First-principles data

DFT (r2SCAN) predicts that orthorhombic barium metasilicate has a static dielectric constant of 12.3. Measurements on it find a static permittivity of 11.1 (polycrystal, 92.4% dense, Hakki-Coleman resonator).

DFT (PBEsol) gives HgZnSeTe in R3m a lowest q = 0 optical phonon frequency ν_opt (minus sign if imaginary) of 25.94 cm^-1, a mean phonon thermal conductivity κph at a temperature of 300 K of 0.868 W/m·K, a phonon thermal conductivity perpendicular to the c-axis at 300 K of 0.999 W/m·K, a lattice thermal conductivity parallel to c (300 K) of 0.605 W/m·K and an isotropic average of the lattice thermal conductivity tensor at 300 K in the absence of isotopic disorder of 0.873 W/m·K.

r2SCAN+U predicts that Sr3Mn2AlO9 in P-3m1 has a maximum integrated spin magnetization within an atomic sphere of 2.50 Bohr magnetons.

r2SCAN+U predicts that Ra2DyCu2CoO7 in Pmmm (remark: 4f levels left out) has an energy above hull (E_hull) of 28 meV atom⁻¹, a crystallographic density Dx of 8.33 g/cm3 and a M_tot (excl. 4f) of 0.00 μB per formula unit.

DFT (PBEsol) predicts that PtBiS in P213 (remark: without LO-TO splitting) has a highest phonon wavenumber at q = 0 (without LO–TO splitting) of 263 cm^-1.

DFT (r2SCAN) predicts that triclinic RbAgPS₃ in No. 2 has a crystallographic density Dx of 3.31 g/cm3, a decomposition energy (negative if stable) of -21 meV atom⁻¹ and an energy of cohesion of 3.36 eV atom⁻¹.

PET-OMAD-S (machine-learned potential) gives monoclinic BiInSb₂Te₆ in No. 5 (ordered C2 structure with 58% unlike-atom pairs) a volume per atom of 31.0 Å3/atom.

DFT (r2SCAN) gives hexagonal Y₂ZrB₆ in No. 191 a volume per atom of 11.5 Å3/atom.

r2SCAN+U predicts that Ca3Cr2Si3O12 in Ia-3d has a volume per atom of 10.8 Å3/atom. Experimentally, Ca3Cr2Si3O12 (Ia-3d) has a volume of 10.79 Å³/atom (diffraction).

DFT (r2SCAN) predicts that Ca4LaZn5 in P4/mmm has an electric field gradient Vzz at La of -3.68 ×10²¹ V/m², an EFG asymmetry parameter η at the La site of 0.00, a La quadrupolar coupling constant CQ (absolute value) of 18.3 MHz and a highest nuclear quadrupole resonance frequency of lanthanum of 3.93 MHz.

hybrid DFT (HSE06) gives monoclinic Al₄₈Ge₁₁SiO₉₆ in No. 12 a calculated electronic band gap of 5.96 eV.

DFT (PBEsol) gives hexagonal Co₃Ni in No. 187 a net magnetic moment μ of 1.35 Bohr magnetons per atom.

DFT (r2SCAN) predicts that orthorhombic Sc₂PtB₆ in No. 55 has an interband ε2 at 0.5 eV of 85, an interband ε2 at 0.75 eV of 52, an interband ε2 at 1 eV of 30, an interband ε2 at 1.25 eV of 18, an interband ε2 at 1.5 eV of 13 and an interband ε2 at 2 eV of 13.

r2SCAN+rVV10 gives amorphous Hf51La24Nb20Zr5 oxide (remark: a learned potential made the glass) a dens. of 7.138 g/cm3, a Young modulus of 91.888 GPa, an average cation coordination of 6.310, an average distance between bonded atoms of 2.187 Å and a formation energy of -3.547 eV atom⁻¹.

r2SCAN + spin-orbit coupling gives holes in the valence band of tetragonal Ca₅Sb₃F in No. 140 (remark: The undoped crystal's own electrons and holes change the coefficient by 10 μV/K or more up to 10¹⁹ per cm³ at 900 K, and the second set's often at heavier doping and lower temperature too. Those values hang on the gap, and on giving electrons and holes the same relaxation time. r2SCAN usually makes a gap too narrow. HSE06 gives these bands a gap of 0.81 eV) a S (900 K, doping 1e+18 cm⁻³) of 200 μV/K, a S (900 K, doping 1e+19 cm⁻³) of 324 μV/K, a S (900 K, doping 1e+20 cm⁻³) of 174 μV/K and a S (900 K, doping 1e+21 cm⁻³) of 69 μV/K.

optB86b-vdW predicts that rhombohedral Re₂GaC in No. 160 has a volume per atom of 12.5 Å3/atom.